Task: estimate the r²SCAN+rVV10 result for BaPd(SeO$_3$)$_2$ [C2/c].
Answer: net moment 0.00 μB/atom

Task: estimate the GGA-PBEsol result for triiron aluminide (Fe$_3$Al) [Fm-3m] ((111) biaxial strain, ε = -1%).
Answer: net moment 1.42 μB/atom
In experiments on unstrained Fe3Al (Fm-3m), the saturation moment per atom is 1.3 μB.

Task: estimate the r²SCAN result for the (010) surface of Co2PtNi3 [Amm2] (7.7 Å film).
Answer: net moment 1.12 μB/atom

Task: estimate the r²SCAN result for Mn2Ru3Al [Cmmm].
Answer: net moment 0.00 μB/atom

Q: What does r²SCAN0 give for Ba35ZnO36 [P1]?
A: The net moment is 0.00 μB/atom.

Task: estimate the r²SCAN+U result for ferrous dititanate (FeTi$_2$O$_5$) [C2/c].
Answer: net moment 0.00 μB/atom

Task: estimate the GGA-PBEsol result for MgMn2Sn2O5 [Cm] (remark: not the ground state).
Answer: net moment 0.97 μB/atom

Q: What does r²SCAN+rVV10 give for BaMnSnS$_4$ [Fdd2]?
A: The net moment is 0.00 μB/atom.

Task: estimate the SCAN+rVV10 result for LiFeBr$_4$ [I-4] (remark: doubtful: it relaxed to a cell whose proportions differ from the given one's by over 8%).
Answer: net moment 0.83 μB/atom

Q: What does r²SCAN give for MgNb$_4$N$_3$ [R-3m]?
A: The net moment is 0.00 μB/atom.

Q: What does rVV10+SOC give for MnPd2In [Fm-3m] (at 5 GPa)?
A: The net moment is 1.01 μB/atom.

Task: estimate the r²SCAN result for CuInSnS4 [P4122].
Answer: net moment 0.00 μB/atom

Q: What does HSE06+D3 give for FeHfZrS5 [P21/c]?
A: The net moment is 0.00 μB/atom.

Q: What does r²SCAN give for a (311)-oriented surface of gamma′-TiCo$_3$ (6.4 Å thick film) (remark: doubtful)?
A: The net moment is 0.85 μB/atom.

Q: What does GGA-PBEsol give for Hf4CrFe3 [P4/mmm]?
A: The net moment is 0.18 μB/atom.

Task: estimate the r²SCAN result for Li$_4$CePu$_3$S$_8$ [R-3m].
Answer: net moment 0.00 μB/atom

Q: What does OFR2 give for L21 Co$_2$TiSi?
A: The net moment is 0.50 μB/atom.
When Co2TiSi (Fm-3m) is measured, the saturation moment per atom is 0.4725 μB (polycrystal, 2 K, SQUID-VSM saturation magnetization).

Q: What does LDA give for RbCo$_2$Se$_2$ [I4/mmm]?
A: The net moment is 0.28 μB/atom.

Q: What does r²SCAN+D3 give for green phase BaYb$_2$CuO$_5$?
A: The net moment is 0.11 μB/atom.

Task: estimate the r²SCAN result for Rh$_2$Pt$_3$Zn$_3$ [Pmmm].
Answer: net moment 0.00 μB/atom

Task: estimate the r²SCAN result for Ca3Fe2Re2O12 [P1].
Answer: net moment 0.42 μB/atom

Task: estimate the r²SCAN+rVV10 result for RuNb$_2$O$_7$ [C222$_1$].
Answer: net moment 0.00 μB/atom

Task: estimate the r²SCAN result for Ba$_4$CrPa$_3$O$_{12}$ [Im-3m].
Answer: net moment 0.05 μB/atom

Task: estimate the r²SCAN+rVV10 result for Cs$_2$NaNpCl$_6$ [I4/m].
Answer: net moment 0.40 μB/atom

Task: estimate the r²SCAN+U+rVV10 result for CoRe$_2$O$_8$·4H$_2$O [P-1].
Answer: net moment 0.13 μB/atom

Q: What does r²SCAN give for Ni6RuCu [P4/mmm]?
A: The net moment is 0.74 μB/atom.

Q: What does r²SCAN give for La2ZnGa3 [Fmmm]?
A: The net moment is 0.06 μB/atom.

Task: estimate the PBEsol+SOC result for CaEuFe4Si4 [Cmmm].
Answer: net moment 0.83 μB/atom

Q: What does r²SCAN give for Np2S3 [Pnma]?
A: The net moment is 1.60 μB/atom.

Q: What does r²SCAN+rVV10 give for K$_3$Pu$_2$Cl$_8$ [Cmmm]?
A: The net moment is 0.85 μB/atom.

Q: What does r²SCAN+rVV10 give for CsMnAs [P4/nmm]?
A: The net moment is 0.00 μB/atom.

Q: What does r²SCAN give for Na$_2$MnGeS$_4$ [I-4]?
A: The net moment is 0.00 μB/atom.